- beta-cobalt aluminide, +1.5% uniaxial strain along [110]: EAM (force field) min. optical phonon freq. at Γ (imag. as negative) 351.7 cm⁻¹
- cubic AlTaWTi (space group #216): PET-OMAD-S (machine-learned potential) min. optical phonon freq. at Γ (imag. as negative) 128.3 cm⁻¹
- ScAlN2 (space group R-3m): GGA-PBEsol min. optical phonon freq. at Γ (imag. as negative) 167.0 cm⁻¹, lattice thermal conductivity at 300 K, averaged over x, y and z 20.35 W m-1 K-1, κ_lat ⊥ c at 300 K 21.32 W m-1 K-1, c-axis lattice thermal conductivity at 300 K 18.40 W m-1 K-1, isotopically pure lattice thermal conductivity κ_pure at 300 K, averaged over x, y and z 20.36 W m-1 K-1
- PtAsF, 2D sheet, +0.75% uniaxial strain in its plane, at right angles to a shortest lattice vector: GGA-PBEsol min. optical phonon freq. at Γ (imag. as negative) 175.2 cm⁻¹
- rhombohedral nickel orthotellurate (space group #146): GGA-PBEsol (remark: not the ground state) min. optical phonon freq. at Γ (imag. as negative) 160.1 cm⁻¹
- trigonal Al₂WNb₃C₂ (space group #156): GGA-PBEsol min. optical phonon freq. at Γ (imag. as negative) 77.16 cm⁻¹, ρ_ab (phonon-limited, 300 K) 12.72 micro-ohm cm, phonon-limited resistivity along the c axis at 300 K 92.50 micro-ohm cm, electron-phonon coupling parameter 0.308, average distance an electron travels between collisions at 300 K 8.666 nm
- trigonal ordered AlP₀.₅Sb₀.₅ (space group #156), -4.5% biaxial strain in the (0001) plane: GGA-PBEsol min. optical phonon freq. at Γ (imag. as negative) 57.04 cm⁻¹
- Heusler HfPd2Al (space group Fm-3m): LDA min. optical phonon freq. at Γ (imag. as negative) 81.47 cm⁻¹
- orthorhombic BiSbSe₄ (space group #65): MACE-MPA-0 (machine-learned potential) min. optical phonon freq. at Γ (imag. as negative) -48.48 cm⁻¹
- cubic NiYSb (space group #216), at 3 GPa: GGA-PBEsol min. optical phonon freq. at Γ (imag. as negative) 182.9 cm⁻¹, lattice thermal conductivity at 300 K, averaged over x, y and z 11.24 W m-1 K-1, isotopically pure lattice thermal conductivity κ_pure at 300 K, averaged over x, y and z 11.58 W m-1 K-1 [lab value: NiYSb (F-43m) at ambient pressure: thermal conductivity = 2.3 W/(m K) (300 K, lattice part)]
- tetragonal AlTiN₂ (space group #123): GGA-PBEsol min. optical phonon freq. at Γ (imag. as negative) 283.2 cm⁻¹
- manganese(II) bromide, 2D sheet, +0.5% biaxial strain in its plane: MACE-MPA-0 (machine-learned potential) min. optical phonon freq. at Γ (imag. as negative) 70.66 cm⁻¹
- NaP3 (space group R-3m): GGA-PBEsol min. optical phonon freq. at Γ (imag. as negative) 55.44 cm⁻¹
- rutile-type silica, -2% uniaxial strain along [110]: GGA-PBEsol min. optical phonon freq. at Γ (imag. as negative) 212.8 cm⁻¹, lattice thermal conductivity at 300 K, averaged over x, y and z 91.45 W m-1 K-1, κ_lat ⊥ c at 300 K 75.94 W m-1 K-1, c-axis lattice thermal conductivity at 300 K 122.5 W m-1 K-1, isotopically pure lattice thermal conductivity κ_pure at 300 K, averaged over x, y and z 93.62 W m-1 K-1 [lab value: unstrained SiO2 (P42/mnm): thermal conductivity = 80 W/(m K) (single crystal, 295 K, time-domain thermoreflectance)]
- rhombohedral sodium azide, +2% uniaxial strain along [0001]: GGA-PBEsol (remark: doubtful) min. optical phonon freq. at Γ (imag. as negative) 120.8 cm⁻¹
- cubic RhNaTl₂F₆ (space group #225): GGA-PBEsol min. optical phonon freq. at Γ (imag. as negative) 34.52 cm⁻¹
- AlB2-type ZrB2 (space group P6/mmm), -0.8% biaxial strain in the (11-20) plane: GGA-PBEsol min. optical phonon freq. at Γ (imag. as negative) 467.0 cm⁻¹, electron-phonon coupling parameter 0.113, average distance an electron travels between collisions at 300 K 53.30 nm
- tetragonal YCaSbS (space group #123): SevenNet-0 (machine-learned potential) min. optical phonon freq. at Γ (imag. as negative) -72.38 cm⁻¹
- rock-salt YS (space group Fm-3m), +2% uniaxial strain along [110]: GGA-PBEsol min. optical phonon freq. at Γ (imag. as negative) 292.3 cm⁻¹, average distance an electron travels between collisions at 300 K 5.075 nm
- defect chalcopyrite Al₂HgS₄: GGA-PBEsol min. optical phonon freq. at Γ (imag. as negative) 65.66 cm⁻¹, lattice thermal conductivity at 300 K, averaged over x, y and z 3.201 W m-1 K-1, κ_lat ⊥ c at 300 K 3.190 W m-1 K-1, c-axis lattice thermal conductivity at 300 K 3.223 W m-1 K-1, isotopically pure lattice thermal conductivity κ_pure at 300 K, averaged over x, y and z 3.215 W m-1 K-1
- cubic MgLiAs (space group #216): GGA-PBEsol min. optical phonon freq. at Γ (imag. as negative) 248.0 cm⁻¹, lattice thermal conductivity at 300 K, averaged over x, y and z 9.952 W m-1 K-1, isotopically pure lattice thermal conductivity κ_pure at 300 K, averaged over x, y and z 10.13 W m-1 K-1
- rhombohedral ZrGe₂N₄ (space group #160): PET-MAD-S 1.6 (machine-learned potential) min. optical phonon freq. at Γ (imag. as negative) 95.97 cm⁻¹
- orthorhombic AlInAsSb (space group #25), +2.4% biaxial strain in the (001) plane: PET-MAD-S 1.6 (machine-learned potential) min. optical phonon freq. at Γ (imag. as negative) 62.42 cm⁻¹
- cubic rubidium telluride: GGA-PBEsol min. optical phonon freq. at Γ (imag. as negative) 71.90 cm⁻¹
- trigonal NaGe₂ (space group #164): LDA min. optical phonon freq. at Γ (imag. as negative) 119.2 cm⁻¹
- PbSiC2 (space group P3m1), -1% biaxial strain in the (10-10) plane: GGA-PBE min. optical phonon freq. at Γ (imag. as negative) 135.3 cm⁻¹
- trigonal ordered ZnS₀.₅Se₀.₅ (space group #156): Stillinger-Weber (force field) min. optical phonon freq. at Γ (imag. as negative) 98.04 cm⁻¹
- rhombohedral CdCsP₃O₆ (space group #146): GGA-PBEsol min. optical phonon freq. at Γ (imag. as negative) 64.55 cm⁻¹, average ε_∞ 3.462, mean long-wavelength refractive index 1.861, birefringence (n_e − n_o) -0.009
- rock-salt TaC (space group Fm-3m), +1.6% biaxial strain in the (001) plane: GGA-PBEsol min. optical phonon freq. at Γ (imag. as negative) 507.5 cm⁻¹, ρ_ab (phonon-limited, 300 K) 20.06 micro-ohm cm, phonon-limited resistivity along the c axis at 300 K 15.00 micro-ohm cm, electron-phonon coupling parameter 0.872, average distance an electron travels between collisions at 300 K 4.030 nm [lab value: unstrained TaC (Fm-3m): resistivity = 25 μΩ cm (295 K, handbook value); unstrained TaC (fcc, Fm-3m): resistivity = 30 μΩ cm (293 K); unstrained TaC (rock salt, Fm-3m): electron–phonon coupling constant = 0.65 (powder, by McMillan's formula, specific heat and Tc with McMillan formula)]
- cubic potassium tantalate (space group #221), -2% biaxial strain in the (001) plane: SevenNet-l3i5 (machine-learned potential) min. optical phonon freq. at Γ (imag. as negative) -154.9 cm⁻¹
- BeZnS2 (space group P3m1): PET-MAD-S 1.6 (machine-learned potential) min. optical phonon freq. at Γ (imag. as negative) 112.3 cm⁻¹
- 2H-zinc selenide: GGA-PBEsol min. optical phonon freq. at Γ (imag. as negative) 53.22 cm⁻¹, lattice thermal conductivity at 300 K, averaged over x, y and z 16.76 W m-1 K-1, κ_lat ⊥ c at 300 K 16.47 W m-1 K-1, c-axis lattice thermal conductivity at 300 K 17.34 W m-1 K-1, isotopically pure lattice thermal conductivity κ_pure at 300 K, averaged over x, y and z 17.53 W m-1 K-1 [lab value: ZnSe (cubic, F-43m): thermal conductivity = 18 W/(m K) (single crystal); ZnSe (sphalerite, F-43m): thermal conductivity = 19 W/(m K)]